Calculated properties

| Compound | Space group | Case | Theory | Remark | Result | expt. |
|---|---|---|---|---|---|---|
| AlY3Sc2N6 | Cmmm | - | EV93 | - | calculated VBM–CBM gap 0.44 eV | - |
| HfScTe4 | P2/m | - | r2SCAN+rVV10 | - | elastic stiffness constant C44 24.4 GPa; elastic stiffness constant C55 10.1 GPa; elastic stiffness constant C66 10.0 GPa; elastic stiffness constant C15 0.2 GPa; elastic stiffness constant C25 -3.9 GPa; elastic stiffness constant C35 3.8 GPa | - |
| Mn2RbCs3Br9 | P-3m1 | - | HSE06 | - | calculated bandgap Eg for a single spin orientation 4.64 eV | - |
| RhPd2Te2 | Ibam | - | HSE06 | - | calculated band gap in the presence of spin-orbit coupling 0.00 eV | - |
| Ca2Sr3Ge | P4_132 | wavelength: 633, thickness: 10 | r2SCAN, from the optical spectrum | - | ħω_p (Drude) 1.04 eV | - |
| Ba2BN2F | Pnma | electrons | r2SCAN with spin–orbit coupling | - | thermoelectric power at 600 K and a carrier density of 1e+18 cm⁻³ -658 μV/K; thermoelectric power at 600 K and a carrier density of 1e+19 cm⁻³ -460 μV/K; thermoelectric power at 600 K and a carrier density of 1e+20 cm⁻³ -273 μV/K; thermoelectric power at 600 K and a carrier density of 1e+21 cm⁻³ -114 μV/K | - |
| C14H18O12S2Zn | P-1 | - | r2SCAN+rVV10 | - | me* 4.30 m₀ | - |
| Bi2HfCa | R-3m | - | r2SCAN+rVV10 | - | ρλ product along the least favorable axis 74.5 ×10⁻¹⁶ Ω m² | - |
| LuKO2 | R-3m | at 600 K | r²SCAN | - | κL along a in a single 100 nm grain 4.8 W/m-K; lattice thermal conductivity along the b axis within a single 100 nm grain 4.8 W/m-K; single-grain lattice thermal conductivity κl (c axis, 100 nm grain) 1.6 W/m-K | - |
| C4H5N3O2 | P1 | at 4 GPa | r2SCAN+D3(BJ) | doubtful | lattice parameter c 6.087 angstrom; minimum first-shell distance around N 1.231 angstrom | C4H5N3O2 (P1): a = 3.898, b = 5.723, c = 6.267 Å (single crystal, 104.8 K, single-crystal X-ray diffraction, on the paper's own axes) |
| In2TeSe4 | I4/m | at 600 K | r2SCAN+rVV10 | - | frequency below which phonons contribute 50% of κL 32 1/cm; frequency below which phonons contribute 90% of κL 77 1/cm | - |
| CoCu2F6 | Cc | - | r2SCAN+U | - | avg. on-site spring constant k of Cu 239 N/m; avg. on-site spring constant k of Co 196 N/m; avg. on-site spring constant k of F 122 N/m | - |